DFT results

Li2CN2 (I4/mmm), under 9 GPa / DFT (PBEsol) / CBM effective mass: 0.66 m_0
Ga2MnNaO5 (C2/m) / r²SCAN+U / highest magnetic moment on any atom: 3.29 μ_B / volume magnetization μ0M: 0.00 T / magnetic energy difference ΔE = E_other − EFM (lowest-energy other order): -31 meV per magnetic atom
PtCsI5 (C2/m) / r²SCAN+rVV10 / net magnetization: 0.00 μB/atom
OsV (Pm-3m) / r2SCAN meta-GGA / mass density: 14.69 g/cm³ / signed distance to the hull of all other phases (positive above): 13 meV atom⁻¹ / crystal binding energy relative to isolated atoms: 6.72 eV atom⁻¹ / density of states at the Fermi energy: 0.76 per eV per atom
half-Heusler CoTiSb, under 4 GPa / PET-OMAD-S (machine-learned potential) / lowest zone-center optical phonon frequency (negative if imaginary): 243.5 cm⁻¹ / average lattice thermal conductivity at 300 K: 20.32 W/m-K / isotropic average of the lattice thermal conductivity tensor at 300 K in the absence of isotopic disorder: 20.70 W/m-K [expt.: CoTiSb (F-43m) at ambient pressure: thermal conductivity = 25 W/(m K) (300 K)]
PbMgCs2 (P4/nmm) / r2SCAN meta-GGA / mass density: 3.83 g/cm³ / signed distance to the hull of all other phases (positive above): 26 meV atom⁻¹ / crystal binding energy relative to isolated atoms: 1.65 eV atom⁻¹ / density of states at the Fermi energy: 0.77 per eV per atom
Al4NiRhRuCu (Pmm2), 1/1 SL / r2SCAN meta-GGA / formation energy per atom: -0.73 eV atom⁻¹
Bi2O2S (Pnnm) / G0W0 with spin-orbit coupling / computed band gap: 1.33 eV